First-principles data

| formula | symmetry | system | measured | method | remark | result |
|---|---|---|---|---|---|---|
| NiIrZn2 | Fm-3m | - | - | r2SCAN | - | calculated band gap with SOC 0.00 eV |
| Ca2SeAt2 | R-3m | - | - | r2SCAN+rVV10 | - | electron eff. mass (ab plane) 0.53 m_e; electron m* (∥ c) 6.9 m_e |
| Tl2Ag2GeTe4 | Fmm2 | (100)-oriented surface | - | r2SCAN+rVV10 | - | γ_surf 0.30 J m-2 |
| GeO2 | I4_1/amd | - | GeO2 (P42/mnm): volume = 9.20 Å³/atom (diffraction) | PBEsol | - | mean atomic volume 10.5 Å³/atom |
| Ag3NO3Se | R3c | point defect Mn_Ag, on 1 of 12 sublattice sites | - | DD-r2SCANH | doubtful: the moment doesn't fit the electron count, so bands are partly filled on this k-mesh | calculated largest eigenvalue gap in the neighborhood of the Fermi level 1.355 eV; calculated energy of the lowest unoccupied state relative to the highest occupied state 0.000 eV; cell spin magnetic moment 4.75 Bohr magnetons; largest local magnetic moment (spin contribution) 4.300 Bohr magnetons |
| NbV2Ru3 | Pmma | 99Ru Mössbauer spectrum | - | r2SCAN | - | mean isomer shift δ with respect to metallic ruthenium 0.05 mm/s |
| SrLa6Te8 | Fm-3m | - | - | r2SCAN+rVV10 | - | G 26.2 GPa; modulus of elasticity in tension 67.1 GPa; Poisson coefficient 0.28; ρ 6.00 g cm⁻³; hydrostatic bulk modulus 50.4 GPa; A^U 2.7 |
| NaN3 | R-3m | - | formation enthalpy = 21.71 kJ/mol, or 0.05625 eV/atom (298 K) | r2SCAN | - | formation energy -0.13 eV per atom |
| Ho2CF2 | P-3m1 | - | - | r2SCAN | - | mean atomic volume 14.3 Å³/atom |
| Cu2ScCrO4 | P-3m1 | 300 K | - | r2SCAN+U | - | median free path of the heat carriers 99 nm; median vg (heat carriers) 3.9 km/s; median lifetime of heat-carrying phonons 26 ps |
| YGe2TaO8 | I-4m2 | - | - | GW (G₀W₀@r2SCAN) | - | calculated largest eigenvalue gap in the neighborhood of the Fermi level 5.544 eV; calculated energy of the lowest unoccupied state relative to the highest occupied state 5.544 eV |
| A-site-ordered perovskite BaLaCo2O6 | P4/mmm | - | saturation moment per atom = 0.4 μB (5 K, SQUID magnetometry) | r2SCAN+U | - | magnetic moment 0.00 μB/atom |